Computed values

AgAu₅I₆ (C2/m, no. 12); HSE06+D3; calculated energy gap: 2.08 eV
MnFeCoB (F-43m, no. 216); r²SCAN; calculated energy gap: 0.00 eV
Cu2GaBS4 (I-42m); HSE; calculated energy gap: 1.91 eV
beta-PbO₂; RPBE; calculated energy gap: 0.00 eV; vs experiment: optical gap = 1.7 eV (β)
SrHfO3 (R-3c); PBE0; calculated energy gap: 6.54 eV; vs experiment: SrHfO3 (cubic perovskite, Pm-3m): band gap = 6.1 eV
Mg₂CO₄ (Fd-3m, no. 227); DD-r2SCANH; calculated energy gap: 7.13 eV
TiSn₂S₆ (C2/m, no. 12); PBE+D3(BJ) (remark: doubtful: the gap is so narrow that the bands may be crossed or inverted); calculated energy gap: 0.10 eV
VSi₃ (I4/mmm, no. 139); WC; calculated energy gap: 0.00 eV
HgF₂ (Fm-3m, no. 225); LDA (VWN); calculated energy gap: 0.68 eV
D022 TiAl₃, -2% uniaxial strain along [110]; GGA-PBEsol; calculated energy gap: 0.00 eV; vs experiment: unstrained TiAl3 (phase not stated): band gap = 0 eV (metallic, no gap)
Ga₂TeSe (P-3m1, no. 164), freestanding sheet, 1 layer; HSE06@PBE; calculated energy gap: 1.91 eV; vs experiment: GaTe0.5Se0.5 (alloy, monoclinic, C2/m): band gap = 1.8 eV (nanostructure, photoluminescence)
Cs₂AgScCl₆ (Fm-3m, no. 225); HSE06+D3; calculated energy gap: 4.97 eV
antifluorite K₂Te, -1% biaxial strain in the (001) plane; PBE+D3; calculated energy gap: 2.23 eV
BaCaMn₂O₆ (P-62c, no. 190); r2SCAN+U; calculated energy gap: 2.41 eV
KNa3Br4 (Pm-3m); HSE06@PBE; calculated energy gap: 5.14 eV
TmOF (R-3m, no. 166); HSE (remark: 4f levels left out); calculated energy gap: 7.03 eV
cubic LiI, +1.5% biaxial strain in the (001) plane; HSE06@PBE; calculated energy gap: 5.21 eV; vs experiment: unstrained LiI (Fm-3m): band gap = 5.9 eV
YSn2 (Cmcm); r²SCAN; calculated energy gap: 0.00 eV
Lu₂AgCuSe₄ (P2/m, no. 10); r²SCAN; calculated energy gap: 1.54 eV
NaAs₃ (R-3m, no. 166); LDA+SOC; calculated energy gap: 0.00 eV
Cs3Mg(PH2)2(PO4) (P-1); an optimally tuned hybrid with spin-orbit coupling; calculated energy gap: 4.72 eV
LuCuS₂ (P3m1, no. 156); BLYP; calculated energy gap: 1.56 eV
RbSrBi (F-43m, no. 216); HSE; calculated energy gap: 1.05 eV
Ca₂IBrF₂ (P4mm, no. 99); DD-r2SCANH with spin-orbit coupling; calculated energy gap: 6.25 eV